According to r²SCAN+U, Cu₂CdO₃ in Pmmn has a formation energy from the elements of -0.95 eV atom⁻¹. According to r2SCAN meta-GGA, ScAg₂Si₂ in I4/mmm has a formation energy from the elements of -0.25 eV atom⁻¹. At the r2SCAN meta-GGA level, ordered TiPdGa₀.₅Al₀.₅ in P-6m2 shows a formation energy from the elements of -0.68 eV atom⁻¹. At the PET-OMat-S (machine-learned potential) level, ordered LaP₀.₅As₀.₅ in Fd-3m shows a formation energy from the elements of -1.57 eV atom⁻¹. At the r2SCAN meta-GGA level, RbInGeCl₆ in P2₁ shows a formation energy from the elements of -1.40 eV atom⁻¹. At the DFT-LDA level, Hf3ZrC in Pm-3m shows a formation energy from the elements of -0.29 eV atom⁻¹. At the vdW-DF3-opt2 level, HoOF in R-3m shows a formation energy from the elements of -4.12 eV atom⁻¹. In experiments on HoOF (R-3m), the formation enthalpy is -1220 kJ/mol (powder, 298 K, oxide melt drop solution calorimetry). According to r²SCAN+U, AgCuMnF₆ in P4₂nm has a formation energy from the elements of -2.07 eV atom⁻¹.